| Crystal | Space group | System | Method | Remark | Theoretical band gap Eg [eV] | experiment |
|---|---|---|---|---|---|---|
| Nb3AlN2 | P63/mmc, hexagonal | (0001) in-plane biaxial strain of -3% | HSE06 | - | 0.00 | - |
| Li4Y3MnSe8 | R-3m, rhombohedral | - | HSE06 | - | 0.00 | - |
| SnClF3 | R-3, rhombohedral | - | HSE06 | - | 3.78 | - |
| Ra2FeThO6 | Fm-3m, cubic | - | HSE06 | - | 0.00 | - |
| TiIrPdCu | F-43m, cubic | (110) face, 4.3 Å thick film | HSE06 | - | 0.00 | - |
| Pu3PO3 | R-3 | - | HSE06 | - | 0.16 | - |
| Ba2AuInO4 | P4/mmm, tetragonal | - | HSE06 | - | 2.77 | - |
| V4FeS4 | I4/m, tetragonal | - | PBEsol | - | 0.00 | - |
| Ag2WSe4 | I-42m, tetragonal | - | HSE06 | - | 1.69 | - |
| Mn3Fe9O16 | P2, monoclinic | - | HSE06 | - | 1.38 | - |
| AgRhIO6 | P-31c | - | r2SCAN | - | 0.00 | - |
| monoclinic MnGeO3 | - | ferromagnetic configuration | HSE06 | - | 2.20 | - |
| Cs2CuBr3 | C2/c, monoclinic | - | HSE06 | - | 4.00 | - |
| CsRbH2Cl4 | I422 | - | HSE06 | - | 6.80 | - |
| Ce4O4I3Cl | P4mm, tetragonal | - | HSE06 | - | 2.84 | - |
| double perovskite Cs2TlAgBr6 | - | - | HSE06 | - | 0.00 | band gap = 0.95 eV |
| Rb2TlPaTe4 | P2/m, monoclinic | - | HSE06 | - | 1.21 | - |
| Ag3TeS3Cl | R3m, rhombohedral | - | HSE06 | - | 2.25 | - |
| In2Te3 | Imm2 | - | GW (G₀W₀@r²SCAN) | - | 1.13 | In2Te3 (sphalerite, F-43m): band gap = 1.04 eV |
| NOF3 | R3m, rhombohedral | - | HSE06 | - | 7.79 | - |
| Nb3S4 | P63/m, hexagonal | - | r²SCAN+rVV10 | - | 0.00 | band gap = 0 eV (a metal, no gap) |
| Mg4Cd2TeSe5 | P1, triclinic | - | HSE06 | - | 2.74 | - |
| K2RaF4 | I41/amd, tetragonal | - | HSE06 | - | 7.57 | - |
| GaF3 | Pm-3m | - | HSE06 | - | 7.10 | GaF3 (rhombohedral, R-3c): band gap = 9.6 eV |
| EuAmZrVO6 | Cm, monoclinic | - | HSE06 | - | 0.28 | - |
| CaPb2O5 | C2/c, monoclinic | - | HSE06 | - | 1.65 | - |
| MgZn3S4 | Pmm2 | - | HSE06 | - | 3.59 | Zn0.75Mg0.25S (alloy, P63mc): band gap = 3.95 eV (film, 300 K, optical transmission) |
| Fr4AtBr3 | Cmmm | - | r²SCAN+rVV10 | - | 3.64 | - |
| Zr2SiGeO8 | I-4m2 | +2% biaxial strain in the (110) plane | r²SCANh | - | 5.96 | - |
| Zr2AuAl | I4/mmm, tetragonal | - | r2SCAN | - | 0.00 | - |
| YNbS4 | P2/c, monoclinic | in the unit cell of LaNbS4 | r2SCAN | - | 1.07 | - |
| PrLuSe3 | Cmcm, orthorhombic | - | HSE06 | 4f levels left out | 1.08 | band gap = 1.56 eV (powder, diffuse reflectance) |